Computed values

Crystal  Space group  Case  Functional  Remark  Result  experimental value
Y$_{2}$SrSi$_{2}$S$_{8}$  Cc  p-type carriers  r2SCAN + spin-orbit coupling  The holes are so heavy that they may hop rather than move in bands, which the calculation assumes  Seebeck coefficient (1e+18 cm⁻³ doping, 300 K) 693 uV/K; Seebeck coefficient (1e+19 cm⁻³ doping, 300 K) 494 uV/K; Seebeck coefficient (1e+20 cm⁻³ doping, 300 K) 295 uV/K  -
C$_{11}$H$_{19}$NO$_{8}$  P2$_{1}$  -  r2SCAN+rVV10  -  N 2p orbital occupancy per atom 2.5; N 2p-band center vs. VBM (occupied states) -6.88 eV  -
rhombohedral Al$_{2}$O$_{3}$(0001) on hexagonal MoS$_{2}$(0001)  -  -  r2SCAN+rVV10  -  work of separation per unit area 0.436 J/m²; shortest interatomic distance across the interface 2.77 Å; interface dipole (ID) 0.626 eV  -
wurtzite AlN  P6$_{3}$mc  (V$_{\mathrm{Al}}$–H$_{\mathrm{i}}$) defect complex  HSE06  -  net magnetic moment of the defect with charge -1 1 μB; net magnetic moment of the defect with charge -2 0 μB  -
Sr3V2O8  R-3m  -  r2SCAN+SOC  -  computed energy band gap 4.1 eV  optical gap = 3.75 eV (powder, diffuse reflectance edge)
Pd$_{4}$Ba$_{3}$As$_{4}$  C2/m  -  r2SCAN  -  L* (CIELAB colour) 67; a* (CIELAB colour) 0.00; CIE b* 10; CIELAB chroma 10  -
SrYAuSe3  C2/m  -  r2SCAN+rVV10  -  volume per atom 26 A^3/atom  -
ordered Ru$_{2}$Si$_{0.5}$Ge$_{0.5}$  Pmc2$_{1}$  1 + 1 superlattice  MS-PBEl  -  N(E) within ~0.4 eV of E$_{F}$ 0.781 states/eV per atom  -
P63/mmc Ti(10-10) on R-3c CaCO3(10-14), fit 3  -  -  r2SCAN+rVV10 with HSE06 band edges  this method failed a lab check: a barrier's change between two metals on one substrate  n-type Schottky barrier 2.02 eV; p-type Schottky barrier 5.11 eV  -
interface of Y$_{0.5}$Bi$_{0.5}$Al$_{0.5}$Lu$_{0.5}$O$_{3}$ with AgNbO$_{3}$ (substrate: Y$_{0.5}$Bi$_{0.5}$Al$_{0.5}$Lu$_{0.5}$O$_{3}$(001))  -  -  a dielectric-dependent hybrid + spin-orbit coupling  this method failed a lab check: barrier for electrons  conduction band offset ΔE$_{c}$ (positive if lower in Y$_{0.5}$Bi$_{0.5}$Al$_{0.5}$Lu$_{0.5}$O$_{3}$) -1.933 eV  -
Ga$_{2}$ZnSc$_{3}$  P4/mmm  -  PBEsol  -  N(E) within ~0.2 eV of E$_{F}$ 0.570 states/eV per atom; VRH shear modulus G 46.35 GPa; VRH-averaged elastic modulus E 117.7 GPa; second-order elastic constant C$_{11}$ 114.3 GPa; second-order elastic constant C$_{12}$ 67.68 GPa; second-order elastic constant C$_{13}$ 73.36 GPa  -
ordered zinc-blende Si$_{0.5}$Ge$_{0.5}$  F$\bar{4}$3m  F$_{\mathrm{i}}$ diffusion, q=-1  HSE06  -  3D migration energy barrier E$_{m}$ 0.93 eV  -
LiCSO$_{3}$F$_{3}$  P2$_{1}$/c  -  r2SCAN  -  r²SCAN bandgap excluding SOC 7.47 eV  -
InAu$_{5}$Sc$_{6}$  Immm  -  r2SCAN  -  compression modulus 108 GPa  -
ordered CdSn$_{0.5}$Si$_{0.5}$P$_{2}$  I$\bar{4}$  +1.2% biaxial strain in the (110) plane  r2SCAN  without LO-TO splitting  ω$_{max}$(Γ) 448 1/cm  -
Y$_{14}$Ge$_{4}$O$_{29}$F$_{5}$  P1  -  r2SCAN  -  conduction-band effective mass 6.20 m0  -
Co$_{2}$MnSn(100) on CaS(100)  -  -  r2SCAN+rVV10  -  shortest interatomic distance across the interface 2.58 Å; interface dipole (ID) 1.79 eV  -
non-crystalline GeAsSbTe (atomic ratio Ge:As:Sb:Te = 35:15:5:45)  -  -  r2SCAN with HSE06's shift  a learned potential made the glass  refractive index at 1550 nm 4.512  -
amorphous Al73Si17Sc10 oxide  -  -  r2SCAN  a learned potential made the glass  computed band gap (tail states included) 4.353 eV  -
ZrRhLiO$_{4}$  Imma  -  r2SCAN  -  volume per atom 12 A^3/atom  -
3R beta-CuSCN  R3m  Si$_{\mathrm{N}}$ center  r2SCAN with HSE06 band edges  -  number of singly occupied orbitals in the +1 charge state 0.00; number of singly occupied orbitals in the 0 charge state 1; number of singly occupied orbitals in the -1 charge state 0.00  -
VNp$_{3}$Rb$_{3}$S$_{8}$  R$\bar{3}$m  -  r2SCAN+rVV10  -  ab-plane hole mass 3.9 m0; hole mass parallel to the c-axis 43 m0  -
ordered Mg$_{0.5}$Cd$_{0.5}$TlF$_{3}$  P4/mmm  at 6 GPa  r2SCAN  -  conduction-band effective mass 0.45 m0  -
Al$_{2}$AgS$_{3}$I  Cm  -  PET-MAD-S 1.6 (machine-learned potential)  -  VRH shear modulus G 18.88 GPa; VRH-averaged elastic modulus E 48.94 GPa; ν$_{VRH}$ 0.296; polycrystalline P-wave velocity 4.188 km/s; transverse sound velocity v$_{t}$ of the polycrystalline aggregate 2.254 km/s; elastic Debye temperature θ$_{D}$ 257.7 K  -
V$_{2}$ThCdO$_{8}$  I$\bar{4}$m2  -  r2SCAN  -  ΔE$_{hull}$ 0.0 meV/atom; cohesive energy of the solid 6.07 eV/atom; volumetric mass density 5.68 g/cc; ΔE$_{f}$ with SOC -2.809 eV/atom  -
ordered TiPtSn$_{0.5}$Si$_{0.5}$  Pm  V$_{\mathrm{Ti}}$ center, site 1b at 0.63 0.5 0.88  DD-RSH-CAM  -  double donor level (2+/+) above E$_{v}$ 0.16 eV; double donor level (2+/+) below E$_{c}$ 1.06 eV; donor level (+/0) above E$_{v}$ 0.24 eV; donor level (+/0) below E$_{c}$ 0.98 eV; acceptor level (0/-) above E$_{v}$ 0.33 eV; acceptor level (0/-) below E$_{c}$ 0.89 eV  -
NSOF$_{7}$  P1  -  rev-vdW-DF2  -  volumetric mass density 2.19 g/cc; formation energy with respect to competing phases 15 meV/atom  -
Cr$_{2}$CeBa$_{3}$O$_{9}$  C2  -  r2SCAN+U shifted to the HSE06 gap  -  long-wavelength refractive index 2.34; ε$_{∞}$ 5.46; refractive index at 589 nm 2.53; long-wavelength birefringence 0.160; birefringence value (Δn) at λ = 589 nm 0.328; direct optical absorption onset E$_{onset}$ at 1 μm⁻¹ 2.68 eV  -
GaSb-I  -  p-type carriers  r2SCAN + spin-orbit coupling  The undoped crystal's own electrons and holes change the coefficient by 10 μV/K or more up to 10¹⁸ per cm³ at 600 K and up to 10¹⁹ at 900 K, and the second set's often at heavier doping and lower temperature too. Those values, of which some even have their sign reversed, hang on the gap, and on giving electrons and holes the same relaxation time. r2SCAN usually makes a gap too narrow. HSE06 gives these bands a gap of 0.66 eV  Seebeck coefficient (1e+18 cm⁻³ doping, 900 K) -136 uV/K; Seebeck coefficient (1e+19 cm⁻³ doping, 900 K) 238 uV/K; Seebeck coefficient (1e+20 cm⁻³ doping, 900 K) 174 uV/K  -
SbS  P$\bar{3}$m1  -  MS2  doubtful: it includes the strain energy of another functional's geometry  formation enthalpy -0.2 eV/atom  -
Sn$_{2}$Au$_{8}$Ca  Immm  -  r2SCAN  -  L* (CIELAB colour) 87; a* (CIELAB colour) 0.00; CIE b* 5; CIELAB chroma 5  -
Pb$_{2}$TiO$_{7}$Se$_{2}$ClF  P2$_{1}$  -  r2SCAN  without LO-TO splitting  ω$_{max}$(Γ) 873 1/cm  -